hexagonal BP (P63/mmc) | PBE+D3 | average DOS within approximately ±0.2 eV of the Fermi level: 0.265 states/eV per atom | Fermi velocity averaged over the Fermi surface: 10.48 10⁵ m/s | total energy per atom referenced to the zinc-blende (B3) structure: 1175 meV atom⁻¹
Pt2STe (R3m), sheet, 2 layers | PBE+D3(BJ) | cleavage energy E_cl: 0.95 J/m2
tetragonal Nb2GaSb3 (P-4m2) | r²SCAN | line resistivity at 8 nm linewidth and 300 K (square cross-section, r2SCAN): 108.0 μΩ cm
tetragonal LaIrSi3 (I4mm), -1% biaxial strain in the (001) plane | GGA-PBEsol | lattice parameter along the a axis: 4.212 angstrom | lattice parameter c: 9.890 angstrom | density: 7.861 g/cm^3 | average distance from each atom to its closest neighbor: 2.516 angstrom | d_min(Si–first shell): 2.371 angstrom | maximum first-shell bond length around silicon: 2.577 angstrom; vs experimental value: unstrained LaIrSi3 (BaNiSn3 type, I4mm): a = 4.278, c = 9.831 Å (powder x-ray diffraction)
epsilon-Ti2N (P42/mnm), +0.8% uniaxial strain along [110] | GGA-PBEsol | volume: 12.1 Å3/atom; vs experimental value: unstrained Ti2N (P42/mnm): volume 12.37 Å³/atom (diffraction)
tetragonal BaZnSiO4 (I-4) | r²SCAN | largest squared coupling factor of the longitudinal thickness mode: 2.2 % | maximum longitudinal piezoelectric strain coefficient: 6.8 pC/N | maximum longitudinal piezoelectric constant e_33: 0.45 C m⁻² | maximum piezoelectric voltage constant g_33: 85.0 mV m/N | d_h: 0.0 pC/N | largest shear piezoelectric strain constant: 12.6 pC/N
LaRu3Si2 (P6/mmm) | GGA-PBE | lowest zone-centre optic mode frequency (negative when imaginary): 37.40 cm-1
cubic AuGa2 (Fm-3m), +1.2% uniaxial strain along [001] | GGA-PBEsol | bulk resistivity at room temperature: 9.6 μΩ cm; vs experimental value: unstrained AuGa2 (Fm-3m): resistivity 12.9 μΩ cm (293 K, quoted from Jan and Pearson)